DFT results

* CsAlTe2 (C2/c): r²SCAN calculated band gap 2.4 eV
* KNaOsF6 (P312): HSE06 calculated band gap 2.3 eV
* FrBiBr6 (R-3), +0.75% biaxial strain in the (11-20) plane: PBEsol calculated band gap 0.0 eV
* MgCdHg3S5 (R3m), -4.5% biaxial strain in the (10-10) plane, other dimensions held: BEEF-vdW calculated band gap 0.3 eV
* Sc₂RhGa (P4/mmm): r²SCAN calculated band gap 0.0 eV
* Ti₅In₄Ge (P4/mmm): HSEsol calculated band gap 0.0 eV
* TiNb2S6 (C2/m): r2SCAN+rVV10 calculated band gap 0.0 eV
* ScAlP₂ (P3m1): HSE06 calculated band gap 1.2 eV
* SrAl₂O₄ (Pnma): HSE06 calculated band gap 6.2 eV; vs experimental value: SrAl2O4 (P21): optical gap 6.5 eV (onset of fundamental absorption in VUV spectra)
* (SF₃)(BF₄) (I222): HSE06 calculated band gap 7.9 eV
* Ta5Mn (Cmmm): optB88-vdW calculated band gap 0.0 eV
* Ag2HF3 (P-1): HSE06 calculated band gap 2.5 eV